r²SCAN+rVV10 gives tetragonal Ba$_{2}$ZrTe$_{2}$S$_{2}$ in I4/mmm an rms vibrational amplitude of barium along a single axis at T = 298 K of 0.111 Å, an rms vibrational amplitude of zirconium along a single axis at T = 298 K of 0.091 Å, an rms vibrational amplitude of tellurium along a single axis at T = 298 K of 0.110 Å and an rms vibrational amplitude of sulfur along a single axis at T = 298 K of 0.111 Å.
DFT (r2SCAN) gives PbGa2O5 in Cmcm a ΔH$_{f}$ of -1.57 eV per atom.
DFT (r2SCAN) gives Nb12RuAl3 in Pmmm a mean atoms-in-molecules (AIM) basin volume for Nb of 17.4 Å3, a mean atoms-in-molecules (AIM) basin volume for Ru of 21.1 Å3 and a mean atoms-in-molecules (AIM) basin volume for Al of 15.6 Å3.
DFT (PBEsol) gives ZrTi3Si4 in Cm (-2% uniaxial strain along [100]) (remark: without LO-TO splitting) a highest-frequency Γ mode without LO–TO splitting of 471 1/cm.
hybrid DFT (HSE06) predicts that trigonal Hg$_{2}$MnTe$_{3}$ in P3m1 has a theoretical E$_{g}$^dir of 0.71 eV.
vdW-DF-cx gives tetragonal Ti$_{3}$ReNi$_{2}$ in P4/mmm a frequency of the lowest Γ-point optical mode (negative values denote imaginary frequencies) of 99.14 1/cm.
PBEsol with spin–orbit coupling gives WMo3 in R-3m an ω$_{p}$ (E ∥ a) of 8.1 eV and a c-axis plasma frequency of 8.2 eV.
DFT (r2SCAN) gives tetragonal Hf$_{2}$RuAu in P4/mmm a Hf quadrupolar asymmetry parameter η$_{Q}$ of 0.00 and a Ru quadrupolar asymmetry parameter η$_{Q}$ of 0.00.
DFT (r2SCAN) gives monoclinic Rb$_{2}$IF$_{7}$ in C2/c a shortest I–F bond length of 2.02 Å and a shortest Rb–F bond length of 2.79 Å.
PET-OMat-S (machine-learned potential) predicts that NbW2Pt3 in P4/mmm has a V/N of 15.9 Å3/atom.
r²SCAN+SOC predicts that rhombohedral CaVSb$_{2}$ in R3m has an electronic DOS in a window of about ±0.2 eV centered on the Fermi energy of 0.733 states/eV per atom, a maximum local spin moment of 2.096 μB and a largest orbital moment magnitude on any atom of 0.040 μB.
r²SCAN+U, scaled to measurement predicts that double perovskite Sr$_{2}$CaTeO$_{6}$ has a r²SCAN+U emission energy E$_{em}$ of Mn²⁺ of 2.24 eV.
DFT (r2SCAN) gives cubic Ca$_{2}$Au$_{6}$Si in Fm$\bar{3}$m a mean Bader charge on calcium atoms of 1.49 e, a mean Bader charge on gold atoms of -0.72 e and a mean Bader charge on silicon atoms of 1.36 e.
DFT (r2SCAN) predicts that cubic Ti$_{4}$P$_{3}$ in I$\bar{4}$3d has a V/N of 14.5 Å3/atom. As measured, Ti4P3 (I-43d) has a volume of 14.65 Å³/atom (diffraction).
DFT (r2SCAN) gives orthorhombic MgAuZn in Cmcm an elastic modulus c$_{11}$ of 155 GPa, an elastic modulus c$_{12}$ of 74.1 GPa, an elastic modulus c$_{13}$ of 86.5 GPa, an elastic modulus c$_{22}$ of 84.6 GPa, an elastic modulus c$_{23}$ of 59.0 GPa and an elastic modulus c$_{33}$ of 146 GPa.
r²SCAN with HSE06 band edges gives F on O's site in Ca2Ti3O8 in C2/m (site 8j at 0.1 0.22 0.89, in the growth that favours it most) (remark: further charges may be stable) a defect formation energy ΔH$_{D}$,q (q = +1, E$_{F}$ = E$_{V}$) of -3.50 eV.
DFT (r2SCAN) gives Zr4SiC2S in P-6m2 a n(Zr 4d) per atom summed over filled states of 2.9, an occupied Zr 4d band centre relative to E$_{F}$ of -3.19 eV, a n(Si 3p) per atom summed over filled states of 2.8, an occupied Si 3p band centre relative to E$_{F}$ of -2.60 eV, a n(C 2p) per atom summed over filled states of 3.3 and an occupied C 2p band centre relative to E$_{F}$ of -3.39 eV.
hybrid DFT (HSE06) predicts that a F atom occupying an O site in a-O$_{66.67}$Te$_{33.33}$ (mean across sites) (remark: this method missed its lab check; a learned potential made the glass) has a vertical charge transition level above the VBM, charge 0 to +1 of 0.45 eV, an E$_{C}$ − E$_{t}$, vertical transition 0 → +1 of 3.47 eV, a vertical charge transition level above the VBM, charge 0 to -1 of 3.22 eV and an E$_{C}$ − E$_{t}$, vertical transition 0 → -1 of 0.70 eV.
DFT (r2SCAN) gives rhombohedral La$_{3}$ScAl$_{8}$ in R3m a density of states at the Fermi level of 0.70 per eV per atom.
HSE06 with spin–orbit coupling gives cubic Ag$_{3}$AsO$_{4}$ (silver(I) arsenate) in P$\bar{4}$3n a 900 K intrinsic carrier concentration of 6.6e+16 per cm³.
DFT (r2SCAN) predicts that orthorhombic ZrTi$_{2}$N$_{3}$ in Immm has an elastic modulus c$_{44}$ of 144 GPa, an elastic modulus c$_{55}$ of 212 GPa and an elastic modulus c$_{66}$ of 153 GPa.
DFT (PBEsol) predicts that hexagonal MnTe (manganese(II) telluride) in P6$_{3}$/mmc (remark: not the ground state) has an electronic DOS in a window of about ±0.2 eV centered on the Fermi energy of 0.994 states/eV per atom, an average electron speed at the Fermi level of 3.417 10⁵ m/s, a spin polarisation of the electronic states near the Fermi level of -34.59 %, an arithmetic mean of the Voigt and Reuss shear moduli of 29.87 GPa, a VRH Young's modulus of 73.30 GPa and an elastic tensor component C$_{11}$ of 85.34 GPa. As measured, MnTe (F-43m) has a Young's modulus of 34 GPa (film, nanoindentation on the).
DFT (r2SCAN) predicts that orthorhombic Sr$_{2}$Ir$_{3}$Al$_{9}$ in Cmcm has a mean imaginary dielectric constant ε₂ due to interband transitions at wavelengths of 800 to 2500 nm of 21.
r²SCAN+rVV10 gives amorphous C43H26B23Si8 at 2.093 g/cm³ (remark: a learned potential made the glass; this method failed its lab check; its conductivities tend to be low) a thermal conductivity at 600 K from Allen-Feldman theory of 1.34 W/m·K.